{"formula": "Nb7Ba2O8S2 (001) surface", "sg": "I4/mmm", "xc": "r2SCAN", "specific surface energy [J/m2]": 0.28}
{"formula": "NdSF", "sg": "P4/nmm", "case": "hole transport", "xc": "HSE06", "Seebeck coefficient (1e+18 cm⁻³ doping, 900 K) [μV K⁻¹]": 714, "Seebeck coefficient (1e+19 cm⁻³ doping, 900 K) [μV K⁻¹]": 516, "Seebeck coefficient (1e+20 cm⁻³ doping, 900 K) [μV K⁻¹]": 320, "Seebeck coefficient (1e+21 cm⁻³ doping, 900 K) [μV K⁻¹]": 148}
{"formula": "InGaAlTe4", "sg": "P-421m", "case": "P-4 order with 33% unlike pairs", "xc": "HSE06", "density of states within about 0.4 eV of the Fermi energy [states/eV per atom]": 0.229}
{"formula": "MoN (100) surface", "sg": "Pnma", "case": "N-terminated, with 2 Mo beneath", "xc": "r2SCAN", "perpendicular relaxation of the outermost nitrogen atoms away from the slab's central plane [angstrom]": -0.46}
{"formula": "Al2La4O9", "sg": "P21/c", "case": "point defect La_Al, site 4e at 0.15 0.19 0.62, in the growth that favours it most", "xc": "r2SCAN with HSE06 band edges", "formation energy with the Fermi level at midgap [eV]": 1.93}
{"formula": "La2Ag2Al3", "sg": "Cmcm", "xc": "r2SCAN", "mean La Bader volume [Å³]": 24.4, "mean Ag Bader volume [Å³]": 25.4, "mean Al Bader volume [Å³]": 21.9}
{"formula": "RuMn3Cu3CaO12", "sg": "R-3", "xc": "r2SCAN+U", "partial DOS of Ca 3d states at E_F per eV and Ca atom": 0.018, "partial DOS of Cu 3d states at E_F per eV and Cu atom": 0.044, "partial DOS of Mn 3d states at E_F per eV and Mn atom": 0.35, "partial DOS of Ru 4d states at E_F per eV and Ru atom": 1.32, "partial DOS of O 2p states at E_F per eV and O atom": 0.099}
{"formula": "Na2Mg(H2P2O7)2·4H2O", "sg": "P21/m", "xc": "HSE06", "calculated smallest valence-to-conduction band separation at the same k-point [eV]": 7.34, "calculated energy gap including spin-orbit interaction [eV]": 7.34}
{"formula": "BaAu6Sb2", "sg": "P4/mmm", "xc": "r2SCAN", "N(E_F) including spin-orbit coupling [per eV per atom]": 0.26}
{"formula": "Am2CoBaS5", "sg": "I4/mcm", "xc": "r2SCAN", "NN Co–S separation [angstrom]": 2.23, "NN Am–S separation [angstrom]": 2.78, "NN Ba–S separation [angstrom]": 3.34}
{"formula": "Bi2ScCs3", "sg": "Ibam", "xc": "r2SCAN+rVV10", "energy above the ground-state hull [meV/atom]": 0.0, "E_coh [eV per atom]": 2.62, "mass density [g/cm3]": 4.91, "formation energy with SOC [eV per atom]": -0.665}
{"formula": "Sn3S", "sg": "Pmm2", "xc": "r2SCAN+rVV10", "Sn 5s orbital occupancy per atom": 1.6, "occupied Sn 5s band center relative to the Fermi level [eV]": -7.11, "Sn 5p orbital occupancy per atom": 2.3, "occupied Sn 5p band center relative to the Fermi level [eV]": -3.69, "S 3p orbital occupancy per atom": 4.6, "occupied S 3p band center relative to the Fermi level [eV]": -3.86}
{"formula": "AuCu4", "sg": "I4/m", "xc": "r2SCAN", "mean Cu Bader volume [Å³]": 11.4, "mean Au Bader volume [Å³]": 18.1}
{"formula": "Y13Gd3O24", "sg": "C2", "case": "at 600 K", "xc": "r2SCAN", "wavenumber below which vibrational modes carry 50% of the heat current [1/cm]": 57, "wavenumber below which vibrational modes carry 90% of the heat current [1/cm]": 110}
{"formula": "Ir3YSi7", "sg": "R-3c", "xc": "r2SCAN", "spectral position of the reflectivity minimum [nm]": 580, "R_min at the reflectivity dip [%]": 45}
{"formula": "AlGa7P8", "sg": "F-43m", "case": "migration of the aluminum interstitial, ion charge: 3, path: the easiest", "xc": "HSE06 on a learned potential's paths", "migration barrier [eV]": 1.25}
{"formula": "ZnRh12B6", "sg": "Im-3", "xc": "r2SCAN", "magnetic moment [Bohr magnetons per atom]": 0.09}
{"formula": "GeAs2", "sg": "Pbam", "case": "free carriers (electrons)", "xc": "r2SCAN + SOC", "remark": "The undoped crystal's own electrons and holes change the coefficient by 10 μV/K or more up to 10¹⁸ per cm³ at 900 K, and the second set's often at heavier doping and lower temperature too. Those values hang on the gap, and on giving electrons and holes the same relaxation time. r2SCAN usually makes a gap too narrow. HSE06 gives these bands a gap of 1.24 eV", "Seebeck coefficient (1e+18 cm⁻³ doping, 900 K) [μV K⁻¹]": -599, "Seebeck coefficient (1e+19 cm⁻³ doping, 900 K) [μV K⁻¹]": -446, "Seebeck coefficient (1e+20 cm⁻³ doping, 900 K) [μV K⁻¹]": -264, "Seebeck coefficient (1e+21 cm⁻³ doping, 900 K) [μV K⁻¹]": -118}
{"formula": "ZnMg3O4", "sg": "Pm-3m", "case": "hole transport", "xc": "r2SCAN + SOC", "maximum PF/τ at 300 K [×10¹⁰ W/(m K² s)]": 37, "maximum PF/τ at 600 K [×10¹⁰ W/(m K² s)]": 67, "maximum PF/τ at 900 K [×10¹⁰ W/(m K² s)]": 93}
{"formula": "Al4Zn3AuBa2", "sg": "P-4m2", "xc": "r2SCAN", "spectral position of the reflectivity minimum [nm]": 450, "R_min at the reflectivity dip [%]": 52}
{"formula": "InCu4Au", "sg": "F-43m", "xc": "LDA", "formation energy [eV per atom]": -0.03}
{"formula": "In2AgLa", "sg": "Cmcm", "xc": "r2SCAN", "unscreened plasma energy of the conduction electrons [eV]": 3.34, "smallest principal value of unscreened ħω_p [eV]": 2.98, "position of the lowest plasmon resonance [eV]": 11.59, "−ε_1/ε_2 at 633 nm": 0.17, "solar absorptance at zero transmittance [%]": 42, "fraction of daylight transmitted by a 10-nm-thick film [%]": 22}
{"formula": "CuSeO3", "sg": "P21/m", "xc": "r2SCAN+U+rVV10", "antiferromagnetic-to-paramagnetic transition temperature [K]": 35, "mean-field critical temperature [K]": 52, "Curie-Weiss temperature θ_CW [K]": 38, "energy span of the magnon dispersion [meV]": 53, "maximum magnon velocity v_max [km/s]": 4.5, "slowest spin-wave velocity v_sw [km/s]": 2.4, "experiment": "CuSeO3 (P21/c): Néel temperature 8 K (by magnetic susceptibility, on a single crystal)"}
{"formula": "Sn2Al2Sr3 (011) surface", "sg": "Immm", "case": "terminated by half a plane of Sr, with Sr and Sn beneath", "xc": "r2SCAN", "isotropic surface stress f (tensile positive) [N/m]": 0.2}
{"formula": "Ca3Au2Bi", "sg": "P-3m1", "xc": "HSE06", "calculated energy gap including spin-orbit interaction [eV]": 0.00}
{"formula": "RbK2LiI4", "sg": "Cmcm", "xc": "r2SCAN+rVV10", "energy above the ground-state hull [meV/atom]": 22, "E_coh [eV per atom]": 2.86, "mass density [g/cm3]": 3.38, "formation energy with SOC [eV per atom]": -1.585}
{"formula": "BiMgO5As", "sg": "P-1", "xc": "r2SCAN", "K/μ": 1.77, "P-wave velocity V_P [km/s]": 4.50, "shear-wave speed c_s [km/s]": 2.56, "average speed of sound [km/s]": 2.84, "Debye characteristic temperature [K]": 358, "minimum lattice contribution to the thermal conductivity [W m⁻¹ K⁻¹]": 0.96}
{"formula": "SnPbS2", "sg": "Amm2", "xc": "LDA", "V/N [Å3/atom]": 23.4}
{"formula": "WC-type HfS", "sg": "P-6m2", "case": "Cl substituting for S, 1 in 18", "xc": "r2SCAN", "density of states within about 0.4 eV of the Fermi energy [states/eV per atom]": 0.240}
{"formula": "ZrCuTlF7", "sg": "Cmcm", "xc": "r2SCAN", "NN Cu–F separation [angstrom]": 1.94, "NN Zr–F separation [angstrom]": 2.02, "NN Tl–F separation [angstrom]": 2.82}
{"formula": "CaP2S6", "sg": "C2/c", "case": "at 300 K", "xc": "r2SCAN", "median phonon MFP for thermal transport [nm]": 4.7, "thermal-conductivity-weighted median phonon group velocity [km/s]": 2.0, "κ-weighted median phonon relaxation time [ps]": 2.6}
{"formula": "Ti5ZnAl4", "sg": "P4/mmm", "xc": "r2SCAN", "modulus of elasticity in shear [GPa]": 77.4, "E [GPa]": 191, "Poisson's ratio σ": 0.23, "mass density [g/cm3]": 4.29, "modulus of hydrostatic compression [GPa]": 119, "universal anisotropy index (5G_V/G_R + K_V/K_R − 6)": 0.94}